{"formula": "Rb2ZrI6", "sg": "Fm-3m, #225", "xc": "PET-MAD-S 1.6 (machine-learned potential)", "lowest zone-centre optic mode frequency (negative when imaginary) [cm⁻¹]": -37.98}
{"formula": "LaAlF6", "sg": "Fm-3m, #225", "xc": "DFT (PBEsol)", "lowest zone-centre optic mode frequency (negative when imaginary) [cm⁻¹]": 17.41}
{"formula": "Hf2ZrSnSe8", "sg": "P3m1, #156", "xc": "PET-OMat-S+D3(BJ) (machine-learned potential)", "lowest zone-centre optic mode frequency (negative when imaginary) [cm⁻¹]": 18.28}
{"formula": "InGa3P4", "sg": "R3m, #160", "case": "lattice parameters set to InGa3As4 values", "xc": "r2SCAN meta-GGA", "lowest zone-centre optic mode frequency (negative when imaginary) [cm⁻¹]": 57.28}
{"formula": "CsPdBr3", "sg": "C2/m", "case": "+4.5% biaxial strain in the (100) plane, other dimensions held", "xc": "r2SCAN meta-GGA", "lowest zone-centre optic mode frequency (negative when imaginary) [cm⁻¹]": 11.52, "mean high-frequency relative permittivity": 3.186, "long-wavelength index of refraction (isotropic average)": 1.785}
{"formula": "SrNi2Si2", "sg": "I4/mmm, #139", "case": "(001)-plane biaxial strain: -1.2%", "xc": "DFT (PBEsol)", "lowest zone-centre optic mode frequency (negative when imaginary) [cm⁻¹]": 132.1}
{"formula": "Ni2CuGa3", "sg": "P-3m1, #164", "case": "lattice parameters set to Ni2CuAl3 values", "xc": "r2SCAN meta-GGA", "lowest zone-centre optic mode frequency (negative when imaginary) [cm⁻¹]": 96.43}
{"formula": "Mg2SnO4", "sg": "C2/m, #12", "xc": "DFT (PBEsol)", "lowest zone-centre optic mode frequency (negative when imaginary) [cm⁻¹]": 173.9, "mean high-frequency relative permittivity": 3.422, "long-wavelength index of refraction (isotropic average)": 1.850}
{"formula": "Hf2V3Co", "sg": "R-3m, #166", "xc": "optPBE-vdW", "lowest zone-centre optic mode frequency (negative when imaginary) [cm⁻¹]": 100.2}
{"formula": "MnCo2In", "sg": "Fm-3m, #225", "xc": "PET-OMat-S (machine-learned potential)", "lowest zone-centre optic mode frequency (negative when imaginary) [cm⁻¹]": 192.2}
{"formula": "GaAl4As4Sb", "sg": "Imm2", "xc": "PET-MAD-S 1.6+D3(BJ) (machine-learned potential)", "lowest zone-centre optic mode frequency (negative when imaginary) [cm⁻¹]": 58.32, "Tr(κL)/3 at 300 K [W/(m·K)]": 31.56, "average lattice thermal conductivity of the isotopically pure crystal at 300 K [W/(m·K)]": 31.96}
{"formula": "Ga3BP4", "sg": "R3m", "case": "+1% uniaxial strain along [0001]", "xc": "DFT (PBEsol)", "lowest zone-centre optic mode frequency (negative when imaginary) [cm⁻¹]": 68.97}
{"formula": "Ag2CdSiSe3Te", "sg": "Cm", "xc": "SOGGA", "lowest zone-centre optic mode frequency (negative when imaginary) [cm⁻¹]": 20.19}
{"formula": "κ-Co3AlC", "sg": "Pm-3m, #221", "xc": "MACE-MPA-0 (machine-learned potential)", "lowest zone-centre optic mode frequency (negative when imaginary) [cm⁻¹]": 117.0}
{"formula": "In4SeS3", "sg": "Cm", "case": "+1% biaxial strain in the (100) plane", "xc": "r2SCAN+D3(BJ)", "lowest zone-centre optic mode frequency (negative when imaginary) [cm⁻¹]": 45.92}
{"formula": "HfIrSn", "sg": "Pnma, #62", "xc": "PET-OMat-S (machine-learned potential)", "lowest zone-centre optic mode frequency (negative when imaginary) [cm⁻¹]": 50.35}
{"formula": "Ni2B", "sg": "I4/mcm, #140", "case": "+2% (001) biaxial strain, out-of-plane dimension fixed", "xc": "HSE06 hybrid DFT", "lowest zone-centre optic mode frequency (negative when imaginary) [cm⁻¹]": 115.3}
{"formula": "Ti4WCo3", "sg": "P4/mmm, #123", "xc": "PET-OMat-S (machine-learned potential)", "lowest zone-centre optic mode frequency (negative when imaginary) [cm⁻¹]": 70.64}
{"formula": "Ta2V3Cr", "sg": "R-3m, #166", "xc": "r2SCAN meta-GGA", "lowest zone-centre optic mode frequency (negative when imaginary) [cm⁻¹]": 164.9}
{"formula": "wurtzite AlAs", "sg": "P63mc", "case": "-2.4% uniaxial strain along [0001]", "xc": "DFT (PBEsol)", "lowest zone-centre optic mode frequency (negative when imaginary) [cm⁻¹]": 62.62, "Tr(κL)/3 at 300 K [W/(m·K)]": 55.46, "phonon thermal conductivity perpendicular to the c-axis at 300 K [W/(m·K)]": 56.39, "c-axis κ_lat at 300 K [W/(m·K)]": 53.60, "average lattice thermal conductivity of the isotopically pure crystal at 300 K [W/(m·K)]": 55.46, "measured": "unstrained AlAs (F-43m): thermal conductivity 91 W/(m K) (300 K, handbook value), thermal conductivity 0.8 W/(cm K), or 80 W/(m K) (300 K); unstrained AlAs (zincblende, F-43m): thermal conductivity 0.8 W/(cm K)"}
{"formula": "AlB3P2As2", "sg": "P3m1, #156", "case": "(0001)-plane biaxial strain: -2%", "xc": "r2SCAN meta-GGA", "lowest zone-centre optic mode frequency (negative when imaginary) [cm⁻¹]": 72.67}
{"formula": "IrAgCu3", "sg": "Cm", "case": "+3.6% biaxial strain in the (001) plane, other dimensions held", "xc": "r2SCAN meta-GGA", "lowest zone-centre optic mode frequency (negative when imaginary) [cm⁻¹]": 46.16}
{"formula": "Ga3AlPSb3", "sg": "Amm2, #38", "xc": "r2SCAN meta-GGA", "lowest zone-centre optic mode frequency (negative when imaginary) [cm⁻¹]": 48.37}
{"formula": "Ga2SeS", "sg": "Pmn21", "xc": "DFT (PBEsol)", "lowest zone-centre optic mode frequency (negative when imaginary) [cm⁻¹]": 53.99}
{"formula": "ZrRhAs", "sg": "F-43m, #216", "xc": "PET-OMAD-S+D3(BJ) (machine-learned potential)", "lowest zone-centre optic mode frequency (negative when imaginary) [cm⁻¹]": 198.1}
{"formula": "Ni3Al", "sg": "Fm-3m, #225", "xc": "SevenNet-l3i5 (machine-learned potential)", "lowest zone-centre optic mode frequency (negative when imaginary) [cm⁻¹]": 189.4}
{"formula": "Ca3Mg2Cu2As4", "sg": "P-3m1, #164", "xc": "LDA+SOC", "lowest zone-centre optic mode frequency (negative when imaginary) [cm⁻¹]": 64.60}
{"formula": "hexagonal diamond Si", "sg": "P63/mmc, #194", "xc": "DFT (PBEsol)", "lowest zone-centre optic mode frequency (negative when imaginary) [cm⁻¹]": 93.17}
{"formula": "SrCaAsI", "sg": "R3m, #160", "xc": "r2SCAN meta-GGA", "lowest zone-centre optic mode frequency (negative when imaginary) [cm⁻¹]": 58.34, "Tr(κL)/3 at 300 K [W/(m·K)]": 1.803, "phonon thermal conductivity perpendicular to the c-axis at 300 K [W/(m·K)]": 2.165, "c-axis κ_lat at 300 K [W/(m·K)]": 1.078, "average lattice thermal conductivity of the isotopically pure crystal at 300 K [W/(m·K)]": 1.810}
{"formula": "Pb5SnS5Se", "sg": "P3m1", "case": "+3.6% biaxial strain in the (0001) plane", "xc": "r2SCAN meta-GGA", "lowest zone-centre optic mode frequency (negative when imaginary) [cm⁻¹]": -77.21}
{"formula": "CdI2-type PdTe2", "case": "+2% uniaxial strain parallel to [11-20]", "xc": "HSE06 hybrid DFT", "lowest zone-centre optic mode frequency (negative when imaginary) [cm⁻¹]": 53.51}
{"formula": "InGaAs2", "sg": "Cm", "xc": "MACE-MPA-0 (machine-learned potential)", "lowest zone-centre optic mode frequency (negative when imaginary) [cm⁻¹]": 45.55}